First-principles data

BaYCoMnO5 [Cm] by r2SCAN+U -> shortest Co–O bond length 1.96 Å, shortest Mn–O bond length 1.98 Å, shortest Y–O bond length 2.36 Å, shortest Ba–O bond length 2.73 Å
Mg(0001) on hexagonal YSi2(10-11) by r2SCAN+rVV10 -> work of separation 1.33 J/m^2, closest atomic contact across the interface 2.68 Å, contact potential difference -0.311 eV
NaH2N [P-421m] by HSE06+D3 -> volume per atom 9.6 Å³/atom; vs measured: NaH2N (Fddd): volume 11.79 Å³/atom (diffraction)
MgB2C2 [Pnnm], 300 K by DFT (r2SCAN) -> lattice thermal conductivity 49 W m⁻¹ K⁻¹, isotopically pure lattice thermal conductivity 56 W m⁻¹ K⁻¹, κL at 100 nm grain size 32 W m⁻¹ K⁻¹, lattice thermal diffusivity 22 mm²/s, volumetric heat capacity at constant volume 2.25 MJ/(m³ K), anharmonic linewidth/frequency (heat-capacity-weighted, %) 0.85
SrO2(001) on hexagonal MoTe2(0001) by r2SCAN+rVV10 -> work of separation 0.372 J/m^2, closest atomic contact across the interface 3.04 Å, interface dipole barrier -0.215 eV
scheelite DyVO4 by DFT (r2SCAN) -> conduction-band effective mass parallel to the ab plane 2.3 m_e, me*[001] 15 m_e
ScHfTaO6 [P42nm], +1.5% uniaxial strain along [100] by evGW0@r2SCAN -> calculated Eg (direct) 5.615 eV
LiCaAs [F-43m] by the study of doping limits (r2SCAN, against HSE06's band edges) -> p-type dopability limit above the valence band edge 0.44 eV, upper limit of the Fermi level under n-type doping, measured down from the CBM 2.80 eV, minimum of the electron and hole doping limits 0.44 eV
Hg2PBrCl [C2/m], Se_{Cl}, host decomposition products as atomic reservoirs by r2SCAN+rVV10 with HSE06 band edges (remark: further charges may be stable) -> defect formation energy ΔHD,q (q = +3, EF = EV) -0.15 eV, defect formation energy ΔHD,q (q = +2, EF = EV) 0.24 eV, defect formation energy ΔHD,q (q = +1, EF = EV) 0.51 eV, defect formation energy ΔHD,q (q = -1, EF = EV) 2.11 eV
ScZrAu [Pnma] by DFT (r2SCAN) -> scandium electric field gradient (Vzz) -1.88 ×10²¹ V/m², ηQ(Sc) 0.15, Sc quadrupolar coupling constant CQ (absolute value) 10.0 MHz, highest NQR transition frequency for Sc 2.14 MHz, zirconium electric field gradient (Vzz) 5.28 ×10²¹ V/m², ηQ(Zr) 0.01
PbCdBr2I2 [C2/m] by DFT (LDA) -> frequency of the lowest Γ-point optical mode (negative values denote imaginary frequencies) 32.68 cm⁻¹
pyrochlore In2Ir2O7 by DFT (r2SCAN) -> indium electric field gradient (Vzz) -11.9 ×10²¹ V/m², ηQ(In) 0.00, In quadrupolar coupling constant CQ (absolute value) 222 MHz, highest NQR transition frequency for In 36.9 MHz
Sr4Ti3IrO12 [P4/m] by DFT (r2SCAN) -> Pugh's ratio B/G 1.96, longitudinal speed of sound 7.21 km s⁻¹, transverse elastic wave velocity vt 3.97 km s⁻¹, average sound speed v_avg 4.43 km s⁻¹, ΘD 576 K, κph,min 1.6 W m⁻¹ K⁻¹
Tl2CdF8 [C2/m] by DFT (r2SCAN) -> thallium electric field gradient (Vzz) -17.1 ×10²¹ V/m², ηQ(Tl) 0.39, cadmium electric field gradient (Vzz) 7.89 ×10²¹ V/m², ηQ(Cd) 0.46
PrNdNb2O8 [I-4] by r2SCAN shifted to the HSE06 gap -> real part of the refractive index at 589 nm with the electric field perpendicular to c 2.12, index of refraction for c-polarized light (589 nm) 2.05
Hf2CoIr [Fm-3m] by DFT (r2SCAN) -> average Bader volume of Hf 13.1 Å^3, average Bader volume of Co 15.7 Å^3, average Bader volume of Ir 25.4 Å^3
La3NiC4 [C2/m] by DFT (r2SCAN) -> 5d-projected local density of states at the Fermi level per eV per lanthanum atom 0.76, 4f-projected local density of states at the Fermi level per eV per lanthanum atom 0.16, 3d-projected local density of states at the Fermi level per eV per nickel atom 0.37, 2p-projected local density of states at the Fermi level per eV per carbon atom 0.21
C8H14N2O9 [P2_1] by r2SCAN+rVV10 -> ΔE_hull 132 meV atom⁻¹, cohesive energy per atom 4.64 eV atom⁻¹, mass per unit volume 1.75 g cm⁻³
Sc4MgRu5 [P4/mmm] by DFT (r2SCAN) -> G 53.6 GPa, Young's modulus of elasticity 143 GPa, Poisson's ratio (μ) 0.34, mass per unit volume 7.34 g cm⁻³, bulk modulus B 145 GPa, universal anisotropy index A^U 0.09
SrSnSe2 [R-3m] by r2SCAN+rVV10 -> volume per atom 29.1 Å³/atom
scottyite (BaCu2Si2O7) by DFT (r2SCAN) -> Pugh's ratio B/G 2.18, longitudinal speed of sound 5.75 km s⁻¹, transverse elastic wave velocity vt 3.07 km s⁻¹, average sound speed v_avg 3.43 km s⁻¹, ΘD 434 K, κph,min 1.2 W m⁻¹ K⁻¹
rock-salt BaTe, Ba_{i}, under the most favorable growth conditions for the defect by r2SCAN+rVV10 with HSE06 band edges (remark: further charges may be stable) -> defect formation energy ΔHD,q (q = +2, EF = EV) -1.14 eV, defect formation energy ΔHD,q (q = +1, EF = EV) 0.93 eV
YBi2SbO8 [Cmmm] by DFT (r2SCAN) -> average Bader volume of Y 13.0 Å^3, average Bader volume of Bi 15.3 Å^3, average Bader volume of Sb 9.4 Å^3, average Bader volume of O 14.8 Å^3
YInSe3 [R3m] by r2SCAN+rVV10 -> m* of holes parallel to the (001) plane 0.72 m_e, c-axis hole mass mh,c 12 m_e
Ba2AgLiTe2F2 [P-4m2], +6.75% shear strain between [001] and [100] by GW (G0W0 from HSE06) -> absorption edge at α = 10 μm⁻¹ 4.111 eV, R at 589 nm 15.38 %, n(589 nm) 2.291, k (589 nm) 0.000, n(193 nm) 2.050, k (193 nm) 2.055
Ba2SrHf2O7 [I4/mmm] by DFT (r2SCAN) -> m* of holes parallel to the (001) plane 4.5 m_e, c-axis hole mass mh,c 2.6 m_e
NbI4 [Cmc2_1], v_{Nb} by hybrid DFT (HSE06) (remark: further charges may be stable) -> (+/-) transition level above the valence band 0.57 eV, (+/-) transition level below the conduction band 0.44 eV
PdPtCu4 [F-43m] by DFT (r2SCAN) -> N(EF) with SOC 0.32 per eV per atom
ordered Sc0.4Ga0.6N [Imm2], same cell size and shape as Sc2Al3N5 by MS-B86bl -> calculated Eg (direct) 2.839 eV
Th2N2Po [I4/mmm] by r2SCAN shifted to the HSE06 gap with spin–orbit coupling -> static index of refraction (electronic only) 3.08, optical dielectric constant 9.50, n(589 nm) 3.53, birefringence Δn at long wavelengths 0.275, double refraction for 589 nm light 0.401, direct absorption edge (α = 1 μm⁻¹) 1.51 eV
Ni/GaAs(001) by r2SCAN with HSE06 band edges (remark: this method failed a lab check: a barrier's change between two contacts on one III–V crystal; this method failed a lab check: a barrier's change between two nitrides or other such compounds on Si or Ge) -> barrier height ΦBn 0.71 eV, barrier height ΦBp 0.52 eV; vs measured: Ni on GaAs: Schottky barrier for electrons 0.9 eV ((-1-1-1) face, 300 K, n-type, chemically etched surface, I-V), Schottky barrier for holes 0.62 eV (single crystal, (100) face, p-type, I-V)
Mn4FeGe3 [P-31m], (10-10) surface by DFT (r2SCAN) -> surface energy per unit area 1.37 J/m^2